{"formula": "Pd2Ga", "sg": "Pnma", "xc": "r²SCAN", "calculated band gap [eV]": 0.0}
{"formula": "Cs4Au2(CN)Cl", "sg": "Cm", "xc": "HSE", "calculated band gap [eV]": 2.0}
{"formula": "wurtzite SiC", "xc": "GW (G₀W₀@PBE)", "calculated band gap [eV]": 3.1, "measured": "band gap 3.3 eV (2H, 298 K, indirect, approximate)"}
{"formula": "MgZnSi2O6", "sg": "R3", "case": "(10-10) plane strained biaxially by +1%", "xc": "GGA-PBEsol", "calculated band gap [eV]": 4.4}
{"formula": "CaCd2As2", "sg": "P-3m1", "case": "in the unit cell of CaCd2P2", "xc": "PBE0@PBE", "calculated band gap [eV]": 1.9}
{"formula": "Mn3Sn", "sg": "P63/mmc", "xc": "vdW-DF-C09", "calculated band gap [eV]": 0.0}
{"formula": "BiAs2Te3I3", "sg": "C2/m", "xc": "r2SCAN+rVV10", "calculated band gap [eV]": 0.9}
{"formula": "NaIn2PS2", "sg": "I-4m2", "xc": "r²SCAN", "calculated band gap [eV]": 1.5}
{"formula": "Pr2O2Te", "sg": "I4/mmm", "xc": "r²SCAN", "remark": "4f levels left out", "calculated band gap [eV]": 2.0, "measured": "optical gap 2.6 eV (roughly, at an unstated temperature, from a diffuse-reflectance Tauc plot, on a powder)"}
{"formula": "GaSb", "case": "at 2 gigapascals", "xc": "WC", "calculated band gap [eV]": 0.2, "measured": "GaSb (zincblende, F-43m) at ambient pressure: band gap 0.81 eV (4 K)"}
{"formula": "TlLaO2", "sg": "R-3m", "xc": "HSE", "calculated band gap [eV]": 2.8}
{"formula": "hexagonal La2O3", "sg": "P-3m1", "case": "-3.6% uniaxial strain along [0001]", "xc": "PBE0@PBE", "calculated band gap [eV]": 6.3, "measured": "unstrained La2O3 (P-3m1): band gap 5.5 eV (optical edge)"}
{"formula": "Cu2HfVO4", "sg": "P4/mmm", "xc": "revPBE", "calculated band gap [eV]": 0.0}
{"formula": "NiRuSi4", "sg": "P4/mmm", "xc": "GGA-PBEsol", "calculated band gap [eV]": 0.0}
{"formula": "Cs2NaAcI6", "sg": "C2/m", "xc": "HSE", "calculated band gap [eV]": 4.5}
{"formula": "Hf2CuAl", "sg": "Fm-3m", "xc": "GGA-PBE", "calculated band gap [eV]": 0.0}
{"formula": "KPb2O4", "sg": "P2/m", "xc": "r²SCAN", "calculated band gap [eV]": 0.0}
{"formula": "NiAl3", "sg": "R-3m", "xc": "GGA-PBEsol", "calculated band gap [eV]": 0.0, "measured": "NiAl3 (Pnma): band gap 0 eV (metallic, no gap)"}
{"formula": "K4Br3F", "sg": "Pm-3m", "xc": "HSE06@PBE", "calculated band gap [eV]": 5.9}
{"formula": "KZnBi", "sg": "P63/mmc", "xc": "HSE", "calculated band gap [eV]": 0.0}
{"formula": "Rb2NaVO4", "sg": "I-4", "xc": "HSE", "calculated band gap [eV]": 5.5}
{"formula": "Na2MgH4", "sg": "I4/mmm", "xc": "DD-RSH-CAM", "calculated band gap [eV]": 6.1}
{"formula": "InGa2As3", "sg": "C2221", "xc": "GGA-PBEsol", "remark": "doubtful: the gap is so narrow that the bands may be crossed or inverted", "calculated band gap [eV]": 0.1}
{"formula": "GaSnO(BO3)", "sg": "P1", "xc": "HSE", "calculated band gap [eV]": 3.8}